Simulation summary

linzhiite (FeSi2) / rev-vdW-DF2 / wavenumber of the lowest-lying optical phonon at the Brillouin zone centre (negative if imaginary): 220.4 1/cm
kesterite CdAg2SnS4 / PET-OMat-S (machine-learned potential) / wavenumber of the lowest-lying optical phonon at the Brillouin zone centre (negative if imaginary): 30.16 1/cm
CoAu2Ga2 (P3m1) / DFT (PBEsol) (remark: without LO-TO splitting) / maximum zone-center phonon frequency (no LO-TO splitting): 239 1/cm
La6Cu5Au (Immm) / DFT (r2SCAN) / 5d orbital population per Au atom (occupied states): 9.5 / centre of gravity of the occupied Au 5d states with respect to the Fermi energy: -5.03 eV
ZrSe3 (P21/m) / vdW-DF-cx / ρ: 5.85 g/cc / energy above the lowest-energy combination of other phases: -62 meV/atom / total DOS at the Fermi energy: 0.08 per eV per atom
Li4PbCu3F12 (Im-3) / r2SCAN+U / Cu local moment: 0.79 μ_B / F local moment: 0.05 μ_B
Ca2InSn (P4/mmm) / DFT (r2SCAN) / ρ: 4.684 g/cc / mean NN distance: 3.357 Å / unit-cell parameter a: 4.953 Å / unit-cell parameter c: 4.534 Å / average nearest-neighbor distance at the 8-coordinate In site: 3.357 Å
Cl (P21/c), at 3 GPa / r2SCAN+D3(BJ) (remark: without LO-TO splitting) / maximum zone-center phonon frequency (no LO-TO splitting): 472 1/cm; vs experiment: Cl (Cmce) at ambient pressure: highest zone-centre phonon 540 cm⁻¹ (15 K, Raman spectroscopy)